Simulation summary

DFT-HSE06 gives ordered HgS₀.₄Se₀.₆ [R3m, no. 160] (lattice parameters set to Cd₅S₂Se₃ values) a calculated E_gap of 0.00 eV.
HISS predicts that ordered Y₃Au₂Al₀.₅Ga₀.₅ [Fmmm, no. 69] has a calculated E_gap of 0.00 eV.
DFT-r2SCAN gives MoTmO₄Br [P1̄, no. 2] (remark: 4f levels left out) a calculated E_gap of 2.24 eV.
DFT-PBEsol gives ZrCs₂Cl₆ [P3̄m1, no. 164] (+1% [11̄00] uniaxial strain) a calculated E_gap of 3.61 eV. Measurements on ZrCs2Cl6 (Fm-3m) find an optical gap of 4.77 eV (nanostructure, UV-visible absorption onset).
MS-PBEl gives AlFe [Imma, no. 74] (+2% biaxial strain parallel to (001)) (remark: doubtful: it relaxed to a cell whose proportions differ from the given one's by over 8%) a calculated E_gap of 0.00 eV. Measurements on unstrained AlFe (Pm-3m) find a band gap of 0 eV (metallic, no gap).
DFT (LDA) predicts that InGa3As4 [Pmm2] (+1% biaxial strain in the (010) plane, other dimensions held) has a calculated E_gap of 0.00 eV. In the lab, In0.25Ga0.75As (alloy, F-43m) shows a band gap of 1.18 eV (film, strained on GaAs, optical measurement).
DFT-HSE06 gives a random alloy of Cu2HgSnTe3S [I-42m] a calculated E_gap of 0.41 eV.
DFT-HSE06 predicts that BiOsBa₂O₆ [R3̄, no. 148] has a calculated E_gap of 2.10 eV.
DFT-HSE06 predicts that Mg2HgSe2Te [Cm] has a calculated E_gap of 1.93 eV.
r2SCAN+rVV10 gives NiBSb₂ [P1̄, no. 2] a calculated E_gap of 0.00 eV.
DD-RSH-CAM gives AuMgCsSe₂ [P2/c, no. 13] a calculated E_gap of 4.00 eV.
HSEsol gives RuAl2 [Fddd] (+0.5% biaxial strain in the (100) plane) a calculated E_gap of 0.55 eV. As measured, unstrained RuAl2 (Fddd) has a band gap of 0.3 eV (polycrystal, 95% dense, Arrhenius fit of resistivity above 500 K).
DFT-HSE06 gives Y3RhO6 [R-3] a calculated E_gap of 3.87 eV.
HSE06+D3(BJ) predicts that C₁₄H₁₆Ag₂N₆O₈ [P1̄, no. 2] (under 4 GPa pressure) has a calculated E_gap of 3.91 eV.
r2SCAN+rVV10 gives C₁₀H₁₄CuN₄O₁₂ [P1̄, no. 2] a calculated E_gap of 1.87 eV.
GW (G0W0 from r2SCAN) gives CdCON2H4Cl2 [P-1] a calculated E_gap of 6.55 eV.
DFT (LDA) gives ordered Hf₀.₂₅Zr₀.₅Ti₀.₂₅O₂ [Imm2, no. 44] a calculated E_gap of 2.48 eV.
r2SCAN+SOC predicts that NiCo [R3̄m, no. 166] has a calculated E_gap of 0.00 eV.
HSEsol gives Cs3RbLi2P2 [Pm] (+3% uniaxial strain along [100]) a calculated E_gap of 1.50 eV.
rVV10 gives Cu₂TeI₃Br₃ [P1, no. 1] a calculated E_gap of 0.89 eV.
DFT-r2SCAN predicts that AuCu₂Zr₃ [P4mm, no. 99] has a calculated E_gap of 0.00 eV.
DFT-PBEsol predicts that Ni₂MnGd₂ [Immm, no. 71] has a calculated E_gap of 0.00 eV.
r2SCAN+rVV10 gives C₆H₆N₄O₄ [P1̄, no. 2] a calculated E_gap of 1.63 eV.
HISS predicts that CoSn [Cmcm] has a calculated E_gap of 0.00 eV. When CoSn (P6/mmm) is measured, the band gap is 0 eV (metallic, no gap).